First-principles data

Fr2NbTe3O12 (space group R-3m) by r²SCAN → calculated electronic band gap Eg with SOC included 0.00 eV
MnNi6Pt12 (space group R-3) by r²SCAN → calculated electronic band gap Eg with SOC included 0.00 eV
tantalum ruthenium telluride Ta2RuTe4 (space group P-1) by HSE06 → calculated electronic band gap Eg with SOC included 0.00 eV
Sr-Pd-Sn compound Sr3Pd4Sn4 (space group C2/m) by r²SCAN → calculated electronic band gap Eg with SOC included 0.00 eV
MnSnVSe3 (space group Cmcm) by r²SCAN → calculated electronic band gap Eg with SOC included 0.00 eV
Pd2Te (space group I4/mmm) by HSE06 → calculated electronic band gap Eg with SOC included 0.00 eV
PtRuO4 (space group Cmmm) by r²SCAN → calculated electronic band gap Eg with SOC included 0.07 eV
SrIr6Ge3Si (space group P-6m2) by r²SCAN → calculated electronic band gap Eg with SOC included 0.00 eV
aluminum indium phosphide AlInP2 (space group P-4m2) by HSE06 → calculated band-gap energy with spin-orbit effects included 2.19 eV [expt.: In0.5Al0.5P (zincblende random alloy, F-43m): smallest direct gap = 2.6 eV (film, low-temperature optical absorption)]
Mg-Ta-Rh compound MgTa2Rh3 (space group P4/mmm) by r²SCAN → calculated electronic band gap Eg with SOC included 0.00 eV
Ce3RhPt2InPb2 (space group Amm2) by r²SCAN → calculated electronic band gap Eg with SOC included 0.00 eV
Pt3Rh2Se10 (space group P-3m1) by HSE06 → calculated electronic band gap Eg with SOC included 0.00 eV
Mn-Ni-Pt compound MnNi14Pt (space group Amm2) by r²SCAN → calculated electronic band gap Eg with SOC included 0.00 eV
Ba-Mg-Sn compound Ba2Mg3Sn4 (space group C2/m) by r²SCAN → calculated electronic band gap Eg with SOC included 0.00 eV
rubidium lanthanum actinium sulfide Rb4LaAc3S8 (space group R-3m) by HSE06 → calculated electronic band gap Eg with SOC included 3.56 eV
NaCrPo2 (space group P-3m1) by r²SCAN+rVV10 → calculated electronic band gap Eg with SOC included 0.00 eV
FeRhPtZn (space group F-43m) by r²SCAN → calculated electronic band gap Eg with SOC included 0.00 eV
rubidium cerium protactinium sulfide Rb4Ce3PaS8 (space group R-3m) by r²SCAN+rVV10 → calculated electronic band gap Eg with SOC included 0.00 eV
rubidium neptunium sulfide RbNp2S6 (space group Immm) by r²SCAN+rVV10 → calculated electronic band gap Eg with SOC included 0.00 eV
Ta-Nb-W compound Ta4Nb3W2 (space group C2/m) by r²SCAN → calculated electronic band gap Eg with SOC included 0.00 eV
Ta2NiTeSe4 (space group Cmcm) by HSE06 → calculated electronic band gap Eg with SOC included 0.00 eV
copper platinum sulfide CuPtS2 (space group Pmna) by HSE06 → calculated electronic band gap Eg with SOC included 0.00 eV
Mg-Ga-Sn compound MgGa2Sn (space group P4/mmm) by r²SCAN → calculated electronic band gap Eg with SOC included 0.00 eV
hafnium arsenide Hf2As (space group Pnnm) by r²SCAN → calculated electronic band gap Eg with SOC included 0.00 eV
Ta-W-Mo compound TaW14Mo (space group Cmmm) by r²SCAN → calculated electronic band gap Eg with SOC included 0.00 eV
FeNi6Pt (space group P-6m2) by r²SCAN → calculated electronic band gap Eg with SOC included 0.00 eV
Cr4PuSe8 (space group R-3m) by r²SCAN → calculated electronic band gap Eg with SOC included 0.00 eV
titanium telluride Ti3Te (space group Pm-3m) by r²SCAN → calculated electronic band gap Eg with SOC included 0.00 eV
Ag-Au compound AgAu7 (space group Fm-3m) by r²SCAN → calculated electronic band gap Eg with SOC included 0.00 eV
CaIn2N2 (space group R-3m) by HSE06 → calculated electronic band gap Eg with SOC included 0.00 eV
Rb8Zn11GeS16 (space group C2) by HSE06 → calculated electronic band gap Eg with SOC included 2.91 eV
Ca-Pt-Al compound Ca3Pt5Al6 (space group Pmmn) by r²SCAN → calculated electronic band gap Eg with SOC included 0.00 eV